First-principles data

| formula | space group | case | functional | volume [Å³ per atom] | expt. |
|---|---|---|---|---|---|
| orthorhombic MoWO6 | Amm2 | - | DFT (r2SCAN) | 14 | - |
| trigonal TlGeSbI6 | P312 | - | DFT (PBEsol) | 41 | - |
| trigonal MgPbTeO6 | P-31c | - | DFT (r2SCAN) | 12 | - |
| triclinic C4H9CaCl2N3O11 | P-1 | - | r2SCAN+rVV10 | 10 | volume = 10.92 Å³/atom (296 K, diffraction) |
| rhombohedral TiZrCSe | R3m | - | PET-OMat-S (machine-learned potential) | 15 | - |
| triclinic PdBi17Y6O36 | P1 | - | DFT (r2SCAN) | 17 | - |
| Ac2AuAs2O | C2/m | - | DFT (r2SCAN) | 24 | - |
| cubic SnIrCoTi | F-43m | - | DFT (r2SCAN) | 15 | - |
| orthorhombic Ga2Mg5Sr | Immm | - | DFT (r2SCAN) | 24 | - |
| tetragonal InPt6Ni | P4/mmm | -1% biaxial strain in the (100) plane | DFT (r2SCAN) | 15 | - |
| tetragonal TiAgLiMgSe4 | I-4 | - | HISS | 25 | - |
| monoclinic NbRaF6 | C2/m | - | DFT (r2SCAN) | 16 | - |
| tetragonal Pt2MoZr3 | P4/mmm | - | DFT (PBEsol) | 18 | - |
| trigonal Zn2MgP2 | P-3m1 | - | hybrid DFT (HSE06) | 17 | - |
| tetragonal Au11AgCu10Pd2 | P4/mmm | - | DFT (r2SCAN) | 15 | - |
| hexagonal ZnCaSi | P63/mmc | - | DFT (r2SCAN) | 21 | - |
| monoclinic GaIn2NaCl4 | P2/m | - | DFT (PBEsol) | 27 | - |
| orthorhombic RaOHCl | Pnma | - | DFT (r2SCAN) | 20 | - |
| monoclinic C9H14I6N2O4 | P21 | - | rVV10 | 14 | - |
| Li4Fe3AlO8 | R-3m | - | r2SCAN+U | 9 | - |
| monoclinic C9H15NO8 | P21 | - | r2SCAN+rVV10 | 8 | - |
| trigonal Bi2Ag | P-3m1 | - | DFT (PBEsol) | 27 | - |
| lautite (CuAsS) | Pnma | - | PET-OMAD-S (machine-learned potential) | 19 | volume = 19.37 Å³/atom (diffraction) |
| LuAuSi | P-6m2 | - | DFT (r2SCAN) | 19 | volume = 18.79 Å³/atom (diffraction) |
| trigonal Zr2MoC3 | P3m1 | - | DFT (PBEsol) | 15 | - |
| CdO | Fm-3m | - | vdW-DF2 | 14 | volume = 12.94 Å³/atom (diffraction) |
| LaGeBO5 | P31 | - | DFT (r2SCAN) | 12 | volume = 12.23 Å³/atom (diffraction) |
| hexagonal Sn2Al3AgSc3 | P-62m | - | DFT (r2SCAN) | 20 | - |
| orthorhombic Sn15Fe48Ti | Fmm2 | - | DFT (r2SCAN) | 14 | - |
| monoclinic Hg3Zn2MgS5Se | Cm | - | DFT (r2SCAN) | 24 | - |
| delafossite CuAlO2 | R-3m | - | PET-OMAD-S+D3(BJ) (machine-learned potential) | 10 | volume = 10.04 Å³/atom (diffraction) |
| orthorhombic V3MoC4 | Pmm2 | - | hybrid DFT (HSE06) | 11 | - |